Simulation summary

SCAN gives rock-salt RbCl (Fm3̄m, #225) (at a pressure of 2 GPa) a volume of 33 Å3/atom. Experimentally, RbCl (Fm-3m) at ambient pressure has a volume of 35.60 Å³/atom (diffraction).